DFT results

Compound & Space group & Case & Method & Remark & Result & expt. \\
\hline
CuLiKF5 & Amm2 & - & DFT-r2SCAN & - & volume 12 Å³ per atom & - \\
Al2Be2Fe & C2/m & - & DFT-r2SCAN & - & net moment 0.0 μB per atom & - \\
ordered Cd0.5Zn0.5Se & P-4m2 & at a pressure of 4 GPa & DFT-PBEsol & without LO-TO splitting & top optical phonon 231 cm⁻¹ & - \\
TmO2H & Pmn2_1 & - & optB86b-vdW & - & energy of formation -2.8 eV per atom & - \\
Ta2Zn2Mg2O9 & P3c1 & gap: G0W0 & the Bethe-Salpeter equation (on r2SCAN's bands) & - & binding energy of the lowest singlet exciton by the Bethe-Salpeter equation 0.587 eV; height of the first bright exciton above the lowest singlet 0.000 meV; separation of the lowest singlet from the first that isn't dark 0.000 meV; total oscillator strength of the first bright exciton 0.15 per nm³; best-polarised oscillator strength of the first bright exciton 0.2 per nm³; height of the lowest singlet exciton above the lowest triplet 157.9 meV & - \\
ZrO2: monoclinic ZrO2 with 2 Al and 1 O added, and 2 Zr removed, in charge state −1, structure 24ddd7 & - & - & PBEsol & - & energy from the start 0.47 eV & - \\
In4Sn & R-3m & - & r2SCAN+rVV10, from the optical spectrum & - & plasma energy of the free electrons 8.95 eV & - \\
K5Na5Ga2O8 & Pmc21 & temperature: 300 & Boltzmann equation in r2SCAN & - & mean lattice thermal conductivity at 300 K by the Boltzmann equation in r2SCAN 0.94 W/(m K); lattice thermal conductivity in its worst direction at 300 K by the Boltzmann equation in r2SCAN 0.81 W/(m K); ratio of the best direction's lattice thermal conductivity to the worst's at 300 K by the Boltzmann equation in r2SCAN 1.30; mean width of the phonons, as a share of their frequency, in r2SCAN at 300 K 5.2 %; share of the lattice thermal conductivity that is tunnelling between modes in r2SCAN at 300 K 60 % & - \\
MgZn2O3 & I-4m2 & +4.5% uniaxial strain along [001] & DFT-PBEsol & - & volume 12 Å³ per atom & - \\
W2CuDyO8 & P-1 & - & r2SCAN, at 0 K, by one route & - & spontaneous polarisation 0.0 μC/cm² & - \\
rock-salt scandium antimonide & - & - & RPBE & - & volume 26 Å³ per atom & volume 25.14 Å³/atom (diffraction) \\
osbornite (titanium nitride) & - & uniaxial [001] strain of +3%, laterally clamped & DFT-r2SCAN & - & lowest optical phonon at the zone centre (negative if imaginary) 433.3 cm⁻¹ & - \\
SnCs3Cl & P6_3/mmc & - & DFT-PBE & - & density 3.37 g/cm³; energy above competing phases 216 meV/atom; cohesive energy 2.07 eV/atom; states at Fermi level 0.51 per eV per atom & - \\
cubic boron antimonide & - & - & PBEsol+D3(BJ) & - & hole mass (harmonic mean over directions) 0.204 m_e & - \\
Ca2O3H2 & P-3m1 & - & DFT-HSE06 & - & calculated least direct gap 5.65 eV & - \\
CsCl-type rubidium bromide & - & - & GW (G0W0@PBE) & - & calculated smallest direct gap 6.750 eV & RbBr (Fm-3m): band gap 7.7 eV (single crystal) \\
ZrBeSi & P63/mmc & - & r2SCAN+rVV10 & - & density 4.91 g/cm³; cohesive energy 5.69 eV/atom; states at Fermi level 0.136 per eV per atom & density 4.95 g/cm³ (filled NiAs type, X-ray diffraction) \\
Ni9Sn & Cmmm & u: 7.8, double counting: fixed, kelvin: 600 & PBEsol+DMFT at 600 K with U = 7.8 eV and a fixed double counting & - & magnetic ions' share of the states at the poorer edge of the gap by DMFT, taken as 0 if there is no gap or a wide band sets it 0.0 % & - \\
GaLaSe2 & R-3m & - & r2SCAN+rVV10 & - & lowest optical vibration at Γ 50 cm⁻¹; highest vibration at Γ, with the longitudinal shift 192 cm⁻¹; mean frequency of the polar vibrations 70 cm⁻¹ & - \\
TlRh2Mg & I4/mmm & - & DFT-r2SCAN & - & density 11.17 g/cm³; cohesive energy 3.96 eV/atom; states at Fermi level 0.37 per eV per atom & - \\
Cr3AlMg2O8 & R-3m & double counting: following, kelvin: 600 & PBEsol+DMFT at 600 K, paramagnetic & - & gap of the paramagnet by DMFT 2.7 eV; paramagnet's largest lasting local moment along one axis by DMFT 2.9 μB; largest instantaneous local moment along one axis by DMFT 3.07 μB & - \\
Mg4YbS5 & R-3m & - & DFT-r2SCAN & - & energy of formation -1.8 eV per atom & - \\
10^20.7 cm⁻³ Nb-doped MoSe2 from growth at 1100 °C and anion share 0.72 & - & - & HSE06 defect energies in mass action & an upper limit & log10 of the compensating charge per cm³ 12 & - \\
NiAs-type zirconium monotelluride & P6_3/mmc & - & DFT-PBEsol & - & volume 23 Å³ per atom & volume 22.49 Å³/atom (diffraction) \\
half-Heusler CuMgSb & - & - & DFT-r2SCAN & - & share of sunlight that a flat surface absorbs 57 %; plasmonic quality −ε1/ε2 at 250 nm 0.84; reflectance at 250 nm 61 %; transmittance of daylight through a film 10 nm thick 24 %; contrast of the reflectance between polarisations at 250 nm 0 points; ratio of the second-greatest to the greatest of the three principal plasma energies 1 & - \\
γ-TiAl & P4/mmm & at 10 GPa & DFT-r2SCAN & - & lowest optical phonon at the zone centre (negative if imaginary) 305.6 cm⁻¹; resistivity from phonons at 300 K (in the basal plane) 12.52 μΩ cm; resistivity from phonons at 300 K (along c) 22.72 μΩ cm; electron-phonon coupling constant λ 0.380; electrons' mean free path at 300 K 6.764 nm & TiAl (phase not stated) at ambient pressure: resistivity 48.5 μΩ cm (fused sample) \\
Nb2BaO4 & Pbcm & gap: HSE06, wavelength: 589, thickness: 500 & an independent-particle absorption spectrum (r2SCAN, shifted to HSE06's gap) & - & calculated height of the onset of absorption above the band gap 0.13 eV; refractive index at 589 nm 2.97; birefringence at 589 nm 1.101 & - \\
PbSe & - & sheet & DFT-HSE06 & doubtful & ionization potential 7.0 eV & - \\
Al3Cu3Ge8Se14 & C2 & - & DFT-r2SCAN & - & hole mass in the heaviest direction 1.68 mₑ; holes' distance to the next band at their edge 0.17 eV; electrons' least distance to the next band, among the states near their edge 0.00 eV; holes' least distance to the next band, among the states near their edge 0.06 eV; distance from the electrons' edge to the other spin's 0.00 eV; distance from the holes' edge to the other spin's 0.00 eV & - \\
rubidium & Im-3m & at a pressure of 4.5 GPa & AM05 & - & calculated band gap 0.0 eV & Rb (Im-3m) at ambient pressure: band gap 0 eV (a metal, no gap) \\
AlCoLi2O4 & C2/m & - & r2SCAN+U & - & energy of formation -2.4 eV per atom & - \\
indium selenide bromide & P3m1 & - & r2SCAN+rVV10 & - & density 4.78 g/cm³; cohesive energy 3.07 eV/atom & InSeBr (CdCl2 type, R-3m): density 5.11 g/cm³ (experimental density, not X-ray) \\